Compound; Symmetry; Case; Functional; Remark; Result; experiment
Cs3NaPt2(CN)8·3H2O; C2/c, monoclinic; -; r2SCAN+rVV10; -; mean atomic volume 16 A^3/atom; -
ZnGeO3 ilmenite; -; neutral Vac_Zn center, under zinc-rich conditions; DFT-r2SCAN; -; formation energy E_f 6.8 eV; -
CsPdO6Br; P312; on the lattice of CsPdO6I; DFT-r2SCAN; -; wavenumber of the lowest-lying optical phonon at the Brillouin zone centre (negative if imaginary) 47.22 1/cm; -
Sn3Se4; R-3m; -; r2SCAN+rVV10; -; "mean onsite force constant of the tin atoms 82 N/m; mean onsite force constant of the selenium atoms 71 N/m"; -
HfNiRu2B; P4/mmm, tetragonal; -; DFT-r2SCAN; -; "size of the spin moment per nickel atom with spin-orbit interaction included 0.38 μB; size of the spin moment per ruthenium atom with spin-orbit interaction included 0.33 μB; net spin magnetisation including spin-orbit coupling 0.97 μB per formula unit"; -
SbTe; P-3m1; -; r2SCAN+rVV10; may be too low, without LO-TO splitting; phonon cutoff frequency 179 1/cm; -
PrCo4B; P6/mmm; -; DFT-r2SCAN; -; electronic DOS at the Fermi energy 0.52 per eV per atom; -
Sb4SSe3Te2; R3m, rhombohedral; -; HSE06+D3(BJ); -; "calculated Eg^dir 0.457 eV; direction-averaged hole mass mh (harmonic mean) 0.172 mₑ"; -
CoSbS; Pca21, orthorhombic; -; DFT-r2SCAN; -; "electron effective mass me* along the b direction 1.6 mₑ; electron effective mass along a 1.9 mₑ; electron effective mass along c 2.4 mₑ"; -
TaTiMo2; Cmmm, orthorhombic; -; DFT-r2SCAN; -; resistivity ρ at 300 K 20 μΩ·cm; -
Pt4Zn; I4/m, tetragonal; -; DFT-r2SCAN; -; "ε2 at 3 eV excluding the intraband (Drude) term 13; ε2 at 5 eV excluding the intraband (Drude) term 5.6"; -
LiV2O2(BO3); P21/c, monoclinic; -; r2SCAN+U; -; "convex hull distance ΔE_hull 2 meV atom⁻¹; density 3.96 g/cm³"; -
Cu2O(SeO3); P213; -; DFT-r2SCAN; -; "shear modulus μ 26.6 GPa; Young's modulus 70.5 GPa; Poisson's coefficient ν 0.32; density 5.04 g/cm³; K 67.1 GPa; universal anisotropy index A^U 0.04"; bulk modulus 74.8 GPa (cubic, quoted from earlier high-pressure experiment)
YMn2Ga5; I4/mmm, tetragonal; -; DFT-r2SCAN; -; mean atomic volume 17 A^3/atom; -
ScHf3Si4; Pm, monoclinic; -; DFT-r2SCAN; -; "L* 75; CIELAB a* (+ red, − green) 1; b* value 5; C* value in CIELAB color space 5"; -
K2MgZnAu2Se4; C222, orthorhombic; -; r2SCAN+D3(BJ); -; ΔEf -0.9 eV/atom; -